Computed values

formula & space group & system & method & result & expt. \\
\hline
sodium mercury phosphide Na$_{4}$HgP$_{2}$ & No. 166 & - & r2SCAN+rVV10 & calculated Kane parameter E$_{p}$ for the transition across the lowest direct bandgap 0.00 eV & - \\
GaO & P63/mmc & - & DFT-HSE06 & calculated direct gap E$_{g}$^dir 2.37 eV & - \\
InAg$_{2}$S$_{2}$I & No. 36 & - & r2SCAN+rVV10 & energy above the convex hull of competing phases 13 meV per atom & - \\
Al$_{2}$PAs & No. 156 & - & DFT-PBE & lattice constant a 3.967 Å; unit-cell parameter c 6.519 Å & - \\
indium aluminum phosphide InAlP$_{2}$ & No. 115 & uniaxially strained by +1.6% along [110], zero transverse strain & DFT-PBEsol & calculated VBM–CBM gap 1.47 eV & In0.5Al0.5P (zincblende random alloy, F-43m): smallest direct gap 2.6 eV (film, low-temperature optical absorption) \\
sodium beryllium chromium fluoride NaBeCrF$_{5}$ & No. 15 & - & r2SCAN+U & mean atomic volume 12.0 Å³/atom & - \\
lithium chromium oxide Li$_{13}$Cr$_{5}$O$_{18}$ & No. 2 & - & r2SCAN+U+rVV10 & crystallographic density D$_{x}$ 3.60 g/cm^3; energy above the convex hull of competing phases 38 meV per atom & - \\
intermetallic BaZn & No. 166 & - & PET-OMAD-S (machine-learned potential) & arithmetic mean of the Voigt and Reuss shear moduli 15.44 GPa; Young's modulus (Voigt–Reuss–Hill average) 37.94 GPa; c$_{11}$ 45.35 GPa; c$_{12}$ 13.21 GPa; c$_{13}$ 11.27 GPa; c$_{33}$ 47.31 GPa & - \\
ZrO2 & P21/m & temperature: 600 & DFT-r2SCAN & highest principal lattice thermal conductivity (LTC) at 600 K from an r2SCAN phonon BTE calculation 7.03 W/m-K; lowest directional κ$_{L}$ at 600 K (r2SCAN, phonon BTE) 5.76 W/m-K; ratio of κ$_{L}$ in the most conductive direction to that in the least conductive at 600 K (Boltzmann transport, r²SCAN) 1.22; average lattice thermal conductivity κ$_{L}$ at 600 K without isotope scattering (Boltzmann transport equation, r2SCAN) 6.45 W/m-K; r2SCAN Boltzmann-equation mean phonon linewidth relative to frequency at 600 K 4.0 %; wave-like tunneling fraction of the lattice thermal conductivity at 600 K from the Boltzmann transport equation with r2SCAN 8 % & - \\
MgIrSn & F-43m & wavelength: 633, thickness: 10 & PBEsol, from the optical spectrum & ħω_p (Drude) 6.53 eV & - \\
α-Sn & - & uniaxially strained by +2% along [111], zero transverse strain & DFT-PBEsol & calculated VBM–CBM gap 0.00 eV & unstrained Sn (α (gray tin), Fd-3m): band gap 0.0 eV (zero-gap) \\
2H-AlN & - & biaxially strained by -1.5% in the (0001) plane & DFT-PBEsol & lattice constant a 3.067 Å; unit-cell parameter c 5.027 Å; crystallographic density D$_{x}$ 3.324 g/cm^3; mean nearest-neighbor separation 1.875 Å; smallest first-neighbour distance of aluminum 1.875 Å; longest Al bond length in the first coordination shell 1.898 Å & unstrained AlN (hcp, P63mc): a = 3.11, c = 4.975 Å; unstrained AlN (wurtzite, P63mc): density 3.3 g/cm³ (298 K) \\
sodium magnesium silicide Na$_{2}$MgSi & No. 194 & - & DFT-PBE & formation energy from the elements -0.04 eV atom⁻¹ & - \\
L12 Pt$_{3}$Y & - & biaxially strained by +1% in the (001) plane & PET-OMAD-S (machine-learned potential) & energy relative to the unstrained structure 2.367 meV per atom; average in-plane normal stress (+ tensile, − compressive) 2.214 GPa & - \\
YPt2Sn & P63/mmc & - & DFT-r2SCAN & mean atomic volume 20.2 Å³/atom & - \\
rock-salt InN & - & - & PET-OMAD-S (machine-learned potential) & bulk modulus B$_{0}$ 172 GPa & bulk modulus 163 GPa (rock-salt, high-pressure phase, zero-pressure value, energy-dispersive XRD) \\
B11 AgZr & - & - & DFT-r2SCAN & mean atomic volume 20.0 Å³/atom & volume 19.85 Å³/atom (diffraction) \\
antifluorite Mg2Sn & Fm-3m & at 2 GPa & MACE-MPA-0 (machine-learned potential) & frequency of the lowest Γ-point optical mode (negative values denote imaginary frequencies) 203.4 1/cm & - \\
rubidium lithium scandium phosphide Rb$_{2}$LiScP$_{2}$ & No. 72 & - & HSEsol & formation energy from the elements -0.87 eV atom⁻¹ & - \\
cobalt tin sulfide Co$_{2}$SnS$_{4}$ & No. 121 & - & DFT-r2SCAN & formation energy from the elements -0.47 eV atom⁻¹ & - \\
Ca$_{2}$Rb$_{2}$AsSb & No. 99 & biaxially strained by +1.5% in the (001) plane & DFT-PBE & calculated largest energy gap near the Fermi level 1.389 eV; calculated energy of the lowest unoccupied state relative to the highest occupied state 1.389 eV & - \\
BaZn2Sb2 & Pnma & - & r2SCAN+D3 & total magnetic moment per atom 0.00 μB/atom & - \\
SnGeSSe & No. 160 & - & revPBE & calculated VBM–CBM gap 0.16 eV & - \\
Os$_{2}$TbSiC & No. 63 & - & PET-OMat, quasi-harmonic to first order, on a structure that the potential relaxed and DFT didn't & MLIP-predicted CLTE at T = 300 K, averaged over the three axes 6.7 ppm/°C; lattice thermal expansion coefficient (1/a)(da/dT) at 300 K with an ML potential 9.0 ppm/°C; b-axis CTE at 300 K (ML potential) 0.8 ppm/°C & - \\